{"formula": "α-molybdenum diboride (MoB2)", "case": "pressurized to 10 GPa", "xc": "DFT (PBEsol)", "minimum optical phonon frequency ω_min at the Γ point (imaginary modes negative) [1/cm]": 317.4, "isotropically averaged linear thermal expansion coefficient (TEC) at room temperature [ppm/°C]": 9.359, "Grüneisen constant γ at room temperature": 3.057, "Cp(300 K) [J/(mol K)]": 51.18, "S(298.15 K) [J/(mol K)]": 51.72, "experiment": "MoB2 (AlB2 type, P6/mmm) at ambient pressure: linear thermal expansion coefficient 7.7 10⁻⁶/K"}
{"formula": "NaCl-type sodium hydride (NaH)", "xc": "DFT (PBE)", "remark": "doubtful", "isotropically averaged linear thermal expansion coefficient (TEC) at room temperature [ppm/°C]": 37.42, "Grüneisen constant γ at room temperature": 1.287, "Cp(300 K) [J/(mol K)]": 36.14, "S(298.15 K) [J/(mol K)]": 38.96, "experiment": "linear thermal expansion coefficient 64 10⁻⁶/K (300 to 673 K), heat capacity 36.4 J/(mol K) (298.15 K, evaluated compilation), standard entropy 40 J/(mol K) (298.15 K, evaluated compilation)"}
{"formula": "rock-salt HfC", "sg": "Fm-3m", "xc": "DFT (PBEsol)", "isotropically averaged linear thermal expansion coefficient (TEC) at room temperature [ppm/°C]": 5.270, "Grüneisen constant γ at room temperature": 1.577, "Cp(300 K) [J/(mol K)]": 37.92, "S(298.15 K) [J/(mol K)]": 39.16, "experiment": "linear thermal expansion coefficient 6.6 10⁻⁶/K (B1 (NaCl), MC_x), heat capacity 36.2 J/(mol K) (ceramic), standard entropy 9.85 cal/(mol K) (298 K)"}
{"formula": "manganese monoxide (MnO)", "sg": "P63/mmc, #194", "xc": "PET-OMat, quasi-harmonic to first order, at constant pressure (on a structure that the potential relaxed and DFT didn't)", "constant-pressure heat capacity at room temperature from a machine-learning potential [J/(mol K)]": 44.4, "experiment": "MnO (Fm-3m): heat capacity 45.4 J/(mol K) (298.15 K, evaluated compilation)"}
{"formula": "Na2CsSb", "sg": "Fm-3m, #225", "case": "element: Na", "xc": "PBEsol, harmonic", "ratio of upper to lower edge frequency of the lowest phonon band gap (PBEsol, 1 if no gap)": 1.23, "E_ZPE from PBEsol phonons [meV/atom]": 16.5, "S_vib (298 K, PBEsol) [J/(mol K)]": 197.2, "phonon band centre of the Na sublattice (DFT-PBEsol) [1/cm]": 116, "Na-sublattice mean force constant with the PBEsol functional [N/m]": 19, "PBEsol rms displacement of Na along one axis at 0 K [Å]": 0.0853}
{"formula": "half-Heusler LiMgP", "sg": "F-43m", "xc": "PET-OMAD-S (machine-learned potential)", "minimum optical phonon frequency ω_min at the Γ point (imaginary modes negative) [1/cm]": 304.7, "isotropically averaged linear thermal expansion coefficient (TEC) at room temperature [ppm/°C]": 15.59, "Grüneisen constant γ at room temperature": 1.232, "Cp(300 K) [J/(mol K)]": 65.76, "S(298.15 K) [J/(mol K)]": 65.70}
{"formula": "Bi2AgNaS4", "sg": "C2, #5", "xc": "PBEsol, harmonic", "S_vib (298 K, PBEsol) [J/(mol K)]": 312.8, "min ωph(q) over cell-doubling q (PBEsol, < 0 if imaginary) [1/cm]": 18, "highest zone-centre vibrational frequency in PBEsol neglecting LO–TO splitting [1/cm]": 254, "PBEsol mean phonon frequency ⟨ω⟩ [1/cm]": 137, "E_ZPE from PBEsol phonons [meV/atom]": 25.6, "ratio of upper to lower edge frequency of the lowest phonon band gap (PBEsol, 1 if no gap)": 1}
{"formula": "anti-NiAs-type niobium mononitride", "xc": "PBEsol with the coupling to phonons", "linear specific heat coefficient [mJ/(mol K²)]": 1.11, "experiment": "NbN (phase not stated): Sommerfeld coefficient 2.6 mJ/(mol K²) (low-temperature specific heat)"}